First-principles data

According to r²SCAN, Zr3Ni4Ge4 (space group Immm, No. 71) ((001)-plane biaxial strain: -2.4%) has a mean atomic volume of 14.5 Å^3/atom.
At the r2SCAN+D3(BJ) level, HfV2C2 (space group Immm, No. 71) shows a mean atomic volume of 11.9 Å^3/atom.
According to r²SCAN, MgZn7O8 (space group Cm, No. 8) has a mean atomic volume of 11.8 Å^3/atom.
According to LDA, Ga6N2P3As (space group P3m1, No. 156) ((0001)-plane biaxial strain: +3%) has a mean atomic volume of 17.9 Å^3/atom.
According to LDA, Na2LaBiTe3S (space group Pm, No. 6) has a mean atomic volume of 29.5 Å^3/atom.
At the r²SCAN level, SrB2S4 (space group R-3, No. 148) shows a mean atomic volume of 22.6 Å^3/atom. When it is measured, the volume is 21.93 Å³/atom (diffraction).
According to r²SCAN, CeAuSn (space group P63/mmc, No. 194) has a mean atomic volume of 26.0 Å^3/atom. In experiments on CeAuSn (P63mc), the volume is 24.89 Å³/atom (diffraction).
At the r2SCAN+U level, PuBrCl2 (space group Cc, No. 9) shows a mean atomic volume of 34.7 Å^3/atom.